Q: What does r²SCAN+rVV10 give for Cs3YNp2Se6 [C2/m]?
A: The b-axis electron effective mass is 0.34 m₀, the effective mass of electrons at an angle of 6° to the normal of the (100) plane is 0.46 m₀ and the effective electron mass at 6° to the c direction is 0.62 m₀.

Q: What does DFT (r2SCAN) give for Au8Si [I4/mmm]?
A: The Au–Au nearest-neighbor distance is 2.85 angstrom and the shortest Au–Si bond length is 2.86 angstrom.

Q: What does r²SCAN with HSE06 band edges give for Mn on the Ta site in M'-type lutetium orthotantalate (remark: further charges may be stable)?
A: The zero-phonon line energy E_ZPL for capture of a hole by the defect with charge -2 is 3.50 eV, the Franck–Condon relaxation energy on hole trapping by the -2 charge state is 1.25 eV, the mean phonon energy of the q → q + 1 hole-capture transition with q = -2 is 54 meV, the lower-bound Huang-Rhys factor for capture of a hole by the defect with charge -2 is 23.4, the classical nonradiative hole-trapping barrier (defect charge -2 before capture) is 1.02 eV and the PL peak position for radiative hole capture by the -2 charge state is 2.25 eV.

Q: What does r²SCAN+rVV10 give for CaY6Te8 [Fm-3m]?
A: The B0 is 58 GPa.

Task: estimate the DFT (r2SCAN) result for BiVS2 [P-1].
Answer: elastic modulus c45 -0.1 GPa, elastic modulus c46 0.6 GPa and elastic modulus c56 -1.5 GPa

Task: estimate the r²SCAN with HSE06 band edges result for Li on the Mg site in CuMg2AlSe4 [I-42m] (in the growth regime where the defect forms most readily).
Answer: formation energy at the VBM for charge state 0 0.57 eV and formation energy at the VBM for charge state -1 1.47 eV

Q: What does PET-MAD-S 1.6 (machine-learned potential) give for RaAlO6I [P312]?
A: The elastic stiffness c44 is 46.44 GPa, the Poisson's ratio (Voigt–Reuss–Hill average) is 0.270, the longitudinal wave speed cL in a polycrystal is 5.219 km s⁻¹, the vt (polycrystal) is 2.928 km s⁻¹ and the Debye characteristic temperature from elastic data is 394.6 K.

Task: estimate the rigid-ion Morse (force field) result for rhombohedral barium metatitanate (ε_biax = -1.6% in the (11-20) plane) (remark: doubtful).
Answer: strain-induced change in total energy 7.395 meV atom⁻¹ and average in-plane stress (σxx + σyy)/2 (tensile > 0) -5.892 GPa

Task: estimate the r²SCAN shifted to the HSE06 gap with spin–orbit coupling result for Ca2YAgTe4 [P2/m].
Answer: calculated onset energy in excess of the band gap Eg 1.16 eV, absorption threshold for vertical transitions at α = 10 μm⁻¹ 2.66 eV, direct optical absorption coefficient α at λ = 589 nm 0.66 per μm and ideal PCE at 0.5 μm absorber thickness (direct transitions only) 12.5 %

Task: estimate the DFT (r2SCAN) result for V2Cr3Si3 [Ibam].
Answer: B0 121 GPa

Q: What does hybrid DFT (HSE06) give for Nb3N2 [R-3c]?
A: The formation enthalpy is -1.12 eV/atom.

Task: estimate the DFT (r2SCAN) result for EuSnTeO6 [P312] (at a temperature of 300 K).
Answer: frequency at which the normalised accumulated lattice thermal conductivity reaches 50% 62 1/cm and frequency at which the normalised accumulated lattice thermal conductivity reaches 90% 158 1/cm

Q: What does hybrid DFT (HSE06) give for Rb2Na3InO4 [Pnnm]?
A: The calculated E_gap is 3.49 eV.

Q: What does DFT (r2SCAN) give for Sc4ZrN4 [I4/m]?
A: The modulus of rigidity (G) is 125 GPa and the modulus of elasticity is 303 GPa.

Task: estimate the r²SCAN with spin-orbit coupling result for cubic caesium tin chloride [Pm-3m] (structure relaxed with r2SCAN+rVV10).
Answer: calculated direct band gap 0.49 eV
When it is measured, the band gap is 2.83 eV (cubic perovskite, powder, 300 K, UV-visible diffuse reflectance).

Q: What does DFT (r2SCAN) give for Ca2AuGa2 [C2/m]?
A: The optical reflectivity R at 450 nm is 52 %, the optical reflectivity R at 550 nm is 54 %, the optical reflectivity R at 633 nm is 60 % and the optical reflectivity R at 650 nm is 59 %.

Q: What does r²SCAN+rVV10 give for glassy S42Se29As18Ge11 (remark: a learned potential made the glass)?
A: The mass density (ρ) is 3.371 g/cc, the modulus of elasticity is 12.368 GPa, the average coordination number is 2.403, the mean bond length ⟨d⟩ is 2.296 angstrom and the formation energy is -0.091 eV/atom.

Q: What does hybrid DFT (HSE06) give for LaFe3IrSb12 [R-3] (temperature: 300)?
A: The BTE-calculated κ_latt in the direction of easiest heat flow at 300 K (DFT-HSE06) is 1.88 W/(m·K), the mean lattice contribution to the thermal conductivity at 300 K with all elements monoisotopic (Boltzmann equation, HSE06) is 1.83 W/(m·K), the proportion of heat-carrying phonon scattering due to 4-phonon interactions at 300 K (Peierls-Boltzmann equation, HSE06 hybrid functional) is 15.9 %, the Λ50 at 300 K (phonon BTE, HSE06) is 8.8 nm, the κ_lat (a axis, 300 K, HSE06 BTE) is 1.78 W/(m·K) and the phononic thermal conductivity κph parallel to the crystallographic b axis at 300 K from the BTE at the HSE06 level is 1.78 W/(m·K).

Q: What does DFT (r2SCAN) give for the (0001) MgIrAsO6 surface [P-31c] (terminated by a half layer of Mg over 3 O)?
A: The μ_loc (topmost Ir atoms) is 0.73 μ_B.

Task: estimate the DFT (r2SCAN) result for AgInF4 [Cmmm].
Answer: electron effective mass along a 0.47 m₀, effective electron mass in the c direction 0.47 m₀ and b-axis electron effective mass 0.59 m₀

Task: estimate the DFT (r2SCAN) result for V4Fe5Zn [P4/mmm].
Answer: resistivity–mean free path product along the worst axis 69.8 ×10⁻¹⁶ Ω m²

Q: What does r²SCAN-L give for Ti6PdSn [Pm-3]?
A: The D(E) averaged from about 0.4 eV below to about 0.4 eV above EF is 1.222 states/eV per atom.

Task: estimate the DFT (r2SCAN) result for LaPtSi [I41md].
Answer: colour parameter L* 70, a* coordinate in CIELAB color space 7, b* 7 and C* (CIELAB color) 10

Q: What does r²SCAN with HSE06 band edges give for Sr on the Rb site in RbBaScSi3O9 [P21/c] (remark: further charges may be stable)?
A: The PL band width W(300 K) for hole capture by the 0 state is 0.60 eV.